Calculated properties

Compound, Symmetry, Case, experiment, Theory, Remark, Result
Mg2SnSiAs4, I-4, -, -, r²SCAN+rVV10, -, stiffness coefficient c16 -0.8 GPa
FeGaF6, "R-3, no. 148", -, -, r²SCAN+U, -, mean local plus induced spin moment per Fe atom 5 μ_B
C20H12FeN8Pd, P-1, -, -, r²SCAN+rVV10, -, Fe-site V_zz -2.30 ×10²¹ V/m²; asymmetry parameter η of the Fe EFG tensor 0.18
Sc6Ag5Zn, "Cmmm, no. 65", -, -, DFT (r2SCAN), -, unscreened Drude plasma frequency ħω_p 4.25 eV; smallest principal Drude plasma energy ħω_p 4.13 eV; lowest bulk plasmon energy 11.38 eV; localised surface plasmon Q factor (−ε_1/ε_2) for 633 nm light 0.26; solar absorptivity of the opaque material 43 %; light transmittance τ_v of a 10 nm layer 49 %
AgIrS2, "P-3m1, no. 164", -, -, rev-vdW-DF2, -, average volume per atom 18 Å^3/atom
Y2SnAs, "Cmcm, no. 63", 119Sn Mössbauer parameters, -, r²SCAN+rVV10, -, isomer shift at Sn nuclei (CaSnO3 or SnO2 standard) 1.91 mm/s; quadrupolar splitting for Sn 1.49 mm/s; Sn-site V_zz -17.0 ×10²¹ V/m²; asymmetry parameter η of the Sn EFG tensor 0.59
SnAs4Se7, P-3m1, -, -, r²SCAN+rVV10, -, mean Bader charge on tin atoms 0.92 e; mean Bader charge on arsenic atoms 0.61 e; mean Bader charge on selenium atoms -0.48 e
Sr3MoO6, "P2_1/c, no. 14", "La atom occupying a Sr lattice site, site 2a at 0 0 0", -, r²SCAN with HSE06 band edges, "further charges may be stable; Its formation energy is below zero at every Fermi level, so either the crystal takes up this defect in bulk, or a competing phase that would limit it isn't listed", no. of unpaired electrons for defect charge +1 0.00; no. of unpaired electrons for defect charge 0 1
hafnon (hafnium(IV) silicate), -, missing Si atom, -, PBE0, v_Si(0) can rearrange into a lower defect; v_Si can rearrange into a lower defect, (0/−1) level relative to the valence band maximum 2.68 eV
SnGe7P16, "Pm, no. 6", "(100) face, another cut", -, DFT (r2SCAN), -, γ_surf 0.0 J/m²
Sn4As3, "R-3m, no. 166", (0001) face, -, DFT (r2SCAN), -, E_ads(H) from r2SCAN 0.18 eV; energy of adsorption of OH (r²SCAN meta-GGA) 0.04 eV; r2SCAN adsorption energy of H relative to that of OH 0.14 eV
Ca4ZrTiNb2O12, "P-1, no. 2", -, -, DFT (r2SCAN), -, net spin moment 0.1 μB per atom
CuPSe, "Pnma, no. 62", -, -, hybrid DFT (HSE06), -, "near-Fermi-level density of states (DOS, window half-width ≈ 0.4 eV) 0.062 states/eV per atom"
NiPd3In4, "Im-3m, no. 229", -, -, hybrid DFT (HSE06), -, calculated E_gap 0.0 eV
Sr2MgPt3As4, "P-4m2, no. 115", -, -, DFT (r2SCAN), -, E_form -0.9 eV/atom
CsGdZnS3, "Cmcm, no. 63", 155Gd Mössbauer parameters, -, r²SCAN+rVV10, -, isomer shift δ at the Gd site referred to a source embedded in SmPd3 0.50 mm/s; Gd quadrupole interaction eQV_zz 3.05 mm/s; Gd-site V_zz 6.93 ×10²¹ V/m²; asymmetry parameter η of the Gd EFG tensor 0.44
Sc4TiO8, "C2/m, no. 12", +1.5% biaxial strain in the (010) plane, -, DFT (r2SCAN), -, average volume per atom 12 Å^3/atom
Bi3ScS6, R-3, -, -, r²SCAN + SOC, "The undoped crystal's own electrons and holes change the coefficient by 10 μV/K or more up to 10¹⁸ per cm³ at 900 K, and the second set's often at heavier doping and lower temperature too. Those values hang on the gap, and on giving electrons and holes the same relaxation time. r2SCAN usually makes a gap too narrow. HSE06 gives these bands a gap of 1.78 eV", undoped Seebeck coefficient at 900 K in the density-of-states scattering model -321 μV K⁻¹
C26H24N2O6, P-1, -, -, r²SCAN+rVV10, -, stiffness coefficient c24 1.7 GPa; stiffness coefficient c25 0.4 GPa; stiffness coefficient c26 4.0 GPa; stiffness coefficient c34 0.9 GPa; stiffness coefficient c35 -0.8 GPa; stiffness coefficient c36 -0.2 GPa
CdScInCl6, P312, -, -, hybrid DFT (HSE06), -, calculated E_gap 3.4 eV
GaSe, P-6m2, "Be substituting for Se (site 1 of 2), 1 in 16", -, r²SCAN+D3(BJ), -, unit-cell edge length a 3.754 Å; unit-cell parameter c 15.91 Å; ⟨d⟩ from the doped site to its 3 NNs 2.307 Å; volume change per atom -1.115 %
BaCa2Zn6, "P6/mmm, no. 191", -, -, DFT (r2SCAN), -, Drude plasma frequency 4.87 eV; RMS Fermi velocity 5.95 ×10⁵ m/s; product of resistivity and mean free path 13.6 ×10⁻¹⁶ Ω m²; minimum plasma frequency 4.69 eV; maximum plasma frequency 5.21 eV; resistivity–mean free path product along the best axis 11.3 ×10⁻¹⁶ Ω m²
Y2CuGe3, "Pmm2, no. 25", -, -, DFT (r2SCAN), -, ρλ along the worst axis 24.2 ×10⁻¹⁶ Ω m²
hexagonal mercury oxide, -, +0.8% uniaxial strain along [0001], unstrained HgO (Imm2): volume 16.13 Å³/atom (diffraction), r²SCAN+D4, -, average volume per atom 16 Å^3/atom
NbMo3Al4, "Pm, no. 6", -, -, DFT (r2SCAN), without LO-TO splitting, top zone-centre optical mode 374 cm⁻¹
film of Mg(0001) on Pd2Si(11-21), -, -, -, r²SCAN+rVV10, -, separation work 2.32 J/m²; d_min (film–substrate) 2.51 Å; work function of the film minus that of the substrate -1.21 eV
WPt9Al2, "P4/mmm, no. 123", -, -, DFT (r2SCAN), -, unscreened Drude plasma frequency ħω_p 2.71 eV; smallest principal Drude plasma energy ħω_p 1.93 eV; solar absorptivity of the opaque material 40 %; light transmittance τ_v of a 10 nm layer 11 %; hyperbolic bandwidth 0.00 eV; ⟨ε_2^inter⟩ (800–2500 nm) 36
cadmium diarsenide (CdAs2), "P2_1/c, no. 14", -, CdAs2 (I4122): density 5.8 g/cm³ (directly measured), r²SCAN+rVV10, -, energy above hull (E_hull) 24 meV per atom; crystal binding energy relative to isolated atoms 2.59 eV/atom; ρ 5.37 g/cc
CaYAgSe3, Cmcm, -, -, r²SCAN + SOC, -, valence-band split-off energy 0.29 eV; valence-band spin splitting Δ_v 0.00 meV; valence-band linear Rashba/Dresselhaus spin-splitting coefficient 0.00 eV Å; conduction-band spin splitting 0.00 meV; linear spin-splitting coefficient of the conduction band 0.00 eV Å
Sr6MgAu, "Amm2, no. 38", -, -, DFT (r2SCAN), -, average volume per atom 46 Å^3/atom
Sr3Pd3Sb, "Cmcm, no. 63", -, -, DFT (r2SCAN), -, real part of the dielectric constant at a wavelength of 633 nm 0.72; imaginary permittivity ε″ at 633 nm 12
Zr3NiRhCuAl3, "P-6, no. 174", -, -, DFT (r2SCAN), -, G-modulus 69.8 GPa; elastic modulus 180 GPa; Poisson's ratio 0.29; ρ 6.47 g/cc; bulk modulus 145 GPa; universal elastic anisotropy index 1.2